r2SCAN+U run on Co3Cu2MnO8 in P213 finished: cell volume per atom = 9.6 Å3/atom
PET-OMAD-S (machine-learned potential) run on Pb2SSnTe2 in Imm2 finished: cell volume per atom = 30.0 Å3/atom
r2SCAN+U run on Mn7V5O16 in P-1 finished: cell volume per atom = 11.3 Å3/atom
DFT (PBEsol) run on TiB4 in Immm finished: cell volume per atom = 8.4 Å3/atom
DFT (r2SCAN) run on AtO6RbSr2 in R-3 finished: cell volume per atom = 17.7 Å3/atom
HISS+SOC run on P5Ta3 in Cmcm, +1.5% biaxial strain in the (010) plane finished: cell volume per atom = 18.8 Å3/atom
DFT (r2SCAN) run on Hf2PtP2 in P63/mmc finished: cell volume per atom = 17.2 Å3/atom
rev-vdW-DF2 run on ordered Sn0.5Ge0.5Se0.25S0.75 in Pm finished: cell volume per atom = 23.4 Å3/atom
DFT (r2SCAN) run on MgSi0.375Ge0.625N2 in Pna21, random alloy finished: cell volume per atom = 11.3 Å3/atom
SOGGA run on Na2PRbS4 in I-42m finished: cell volume per atom = 25.2 Å3/atom
DFT (r2SCAN) run on Hf4VSn3 in I4/mcm finished: cell volume per atom = 20.8 Å3/atom
DFT (PBEsol) run on As2NbSi2Ti in P4mm finished: cell volume per atom = 15.6 Å3/atom
DFT (PBEsol) run on Ag3MgZn3 in P63/m finished: cell volume per atom = 15.6 Å3/atom
DFT (r2SCAN) run on GeIn2P4Zn in I-42m finished: cell volume per atom = 22.7 Å3/atom
HISS+SOC run on Al4AuMg in C2/m finished: cell volume per atom = 16.9 Å3/atom
vdW-DF3-opt2 run on chalcopyrite CdSiAs2 in I-42d finished: cell volume per atom = 24.1 Å3/atom
DFT (r2SCAN) run on In3La3RhSi2 in P-62m finished: cell volume per atom = 24.2 Å3/atom
DFT (PBEsol) run on Be2Cd2ZnHgS6 in Cm finished: cell volume per atom = 20.1 Å3/atom
MACE-MPA-0 (a learned potential that was trained on PBE), at its own relaxed structure and not DFT's run on Heusler Fe2SnV finished: cell volume per atom = 13.3 Å3/atom [experimental value: volume = 13.23 Å³/atom (diffraction)]
DFT (r2SCAN) run on CaO12S3Sn in R3c finished: cell volume per atom = 15.2 Å3/atom
DFT (r2SCAN) run on BiTi6V in Amm2 finished: cell volume per atom = 18.0 Å3/atom
DFT (PBEsol) run on AlCo2Ni in P4/mmm, at 3 GPa finished: cell volume per atom = 10.8 Å3/atom
DFT (r2SCAN) run on O9Se2V2 in P21/c finished: cell volume per atom = 13.4 Å3/atom [experimental value: volume = 13.23 Å³/atom (293 K, diffraction)]
DFT (LDA) run on Cu4HfRu in F-43m finished: cell volume per atom = 12.5 Å3/atom
DFT (r2SCAN) run on ordered LiIn0.5Al0.5S2 in I-4 finished: cell volume per atom = 21.3 Å3/atom
r2SCAN+rVV10 run on As3SnTe4Y8 in R-3m finished: cell volume per atom = 27.4 Å3/atom
r2SCAN+rVV10 run on LaMg2Ni in Cmcm finished: cell volume per atom = 22.1 Å3/atom [experimental value: volume = 22.75 Å³/atom (diffraction)]
r2SCAN+rVV10 run on Cl6LiNbRb2 in C2/m finished: cell volume per atom = 25.4 Å3/atom
r2SCAN+rVV10 run on ordered Cs0.625Rb0.375Br in R-3m finished: cell volume per atom = 44.4 Å3/atom
r2SCAN+rVV10 run on Ca2PbSe3 in Immm finished: cell volume per atom = 27.0 Å3/atom
DFT (r2SCAN) run on Ge3Nd2Pd in Pmm2 finished: cell volume per atom = 22.1 Å3/atom
DFT (r2SCAN) run on CaNi4P2 in P42/mnm finished: cell volume per atom = 12.7 Å3/atom